Computed values

| Formula | Space group | Theory | Spin-only magnetisation [T] | experimental value |
|---|---|---|---|---|
| AuPtFe$_{2}$ | Pmmm | r²SCAN with spin–orbit coupling | 1.35 | - |
| Fe5B3 | I4/mcm | r²SCAN with spin–orbit coupling | 1.86 | - |
| V$_{5}$MnO$_{12}$ | C2 | r²SCAN with spin–orbit coupling | 0.38 | - |
| Heusler Rh2MnGe | Fm-3m | r²SCAN with spin–orbit coupling | 1.06 | saturation moment per atom 1.16 μB (L2_1 Heusler) |
| Co$_{6}$Zr$_{5}$Mg | Immm | r²SCAN with spin–orbit coupling | 0.27 | - |
| CrIn$_{2}$ZnO$_{6}$ | P1 | r²SCAN with spin–orbit coupling | 0.21 | - |
| C12H18MnO14S2 | P-1 | r²SCAN with spin–orbit coupling | 0.13 | - |
| Ga$_{2}$Co$_{3}$Ge$_{2}$ | Immm | r²SCAN with spin–orbit coupling | 0.19 | - |
| MnTiB | P$\bar{6}$2m | r²SCAN with spin–orbit coupling | 0.60 | - |
| MnNb(PO4)2 | P21/m | r²SCAN with spin–orbit coupling | 0.31 | - |
| MnCoNiGa | F-43m | r²SCAN with spin–orbit coupling | 1.24 | saturation moment per atom 1.117 μB (5 K, SQUID magnetometry) |
| GaVHf | Imma | r²SCAN with spin–orbit coupling | 0.06 | - |